Computed values

TeO2 (space group I41/amd) by DFT-HSE06 -> calculated direct gap Eg^dir 1.36 eV, density 5.51 g/cc, E_compound − E_competing phases 423 meV per atom; vs lab value: TeO2 (alpha-TeO2 (paratellurite), P41212): smallest direct gap 3.79 eV (powder, diffuse reflectance spectroscopy); TeO2 (tetragonal 422, P41212): density 5990 kg/m³
tetragonal BaPdZnGe2 (barium palladium zinc germanide) (space group I-4m2) by DFT-r2SCAN -> V/N 21.3 Å3/atom